formula, symmetry, system, functional, remark, result, measured
zinc-blende CdTe, -, "interstitial Mo diffusion, charge state +1, unpaired electrons: 5", r²SCAN, this method missed its lab check, energy barrier for migration in three dimensions 0.23 eV, -
hexagonal WTe2, P-6m2, "sheet, 3-layer", LDA+SOC, -, valence band maximum below the vacuum level 4.71 eV, -
monoclinic Rh8Ir2Pt, C2/m, -, r²SCAN, -, optical reflectivity R at 450 nm 78 %; optical reflectivity R at 550 nm 82 %; optical reflectivity R at 633 nm 81 %; optical reflectivity R at 650 nm 81 %, -
tetragonal RbLi2H3, I4/mmm, -, r²SCAN, -, calculated minimum direct energy gap 4.49 eV, -
monoclinic C2H8Co2O8P2, P2_1/c, -, r2SCAN+rVV10, -, elastic stiffness constant C44 15.5 GPa; elastic stiffness constant C55 22.5 GPa; elastic stiffness constant C66 3.9 GPa; elastic stiffness constant C15 12.1 GPa; elastic stiffness constant C25 5.9 GPa; elastic stiffness constant C35 28.4 GPa, -
YFe2GeSi, I4mm, -, r²SCAN, -, B0 120 GPa, -
tetragonal TiPt4, P4/mmm, -, r²SCAN, -, elastic stiffness constant C11 358 GPa; elastic stiffness constant C12 211 GPa; elastic stiffness constant C13 203 GPa; elastic stiffness constant C33 359 GPa; elastic stiffness constant C44 120 GPa; elastic stiffness constant C66 141 GPa, -
P63/mmc MgMoN2(10-10) on I-42d CuInSe2(103), -, -, r2SCAN+rVV10 with HSE06 band edges, -, Ev(MgMoN2) - Ev(CuInSe2) 0.886 eV; Ec(MgMoN2) - Ec(CuInSe2) 1.42 eV, -
chalcopyrite AgInS2, -, -, TPSSh, -, calculated VBM–CBM gap 1.21 eV, band gap 1.87 eV (300 K)
hexagonal Mg6MnAs2, P-62m, "ordering with P-62m symmetry, 42% of pairs unlike", mBEEF, not the ground state, calculated VBM–CBM gap 0.00 eV, -
CoGa (110)/Cu2ZnSiTe4 (001) interface, -, -, r2SCAN+rVV10, this method failed a lab check: work of separation, ideal work of separation 1.28 J/m², -
orthorhombic LaYTe3, Pnma, -, r2SCAN shifted to the HSE06 gap + spin-orbit coupling, -, a-axis refractive index at 589 nm 3.70; refractive index at 589 nm for light polarized along b 3.79; refractive index at 589 nm for light polarized along c 3.64, -
Ca3BN3, P4/mmm, "B vacancy, in the growth that favours it most", r2SCAN with HSE06 band edges, -, formation energy E_f of the defect with charge 0 for a Fermi level at the top of the valence band 2.30 eV; formation energy E_f of the defect with charge -2 for a Fermi level at the top of the valence band 3.78 eV; formation energy E_f of the defect with charge -3 for a Fermi level at the top of the valence band 4.95 eV, -
wurtzite BeSe, -, Cu substitutional on Be, r2SCAN with HSE06 band edges, further charges may be stable, zero-phonon line for electron capture in charge state 0 2.78 eV; lattice relaxation energy for electron capture by the 0 charge state 0.17 eV; average vibrational quantum for electron capture by a centre of charge 0 59 meV; lower limit on the Huang–Rhys factor for electron capture by a center of charge 0 2.9; classical barrier height Eb for radiationless electron capture at defect charge 0 9.86 eV; vertical emission energy for radiative electron capture by the 0 state 2.60 eV, -
Ca2MgBiN, P4/mmm, -, HSE06, -, bandgap calculated with spin–orbit coupling (SOC) 0.00 eV, -
rhombohedral Sc3RhO6 (01-12), R3, -, r2SCAN+rVV10, -, surface formation energy 1.62 J/m², -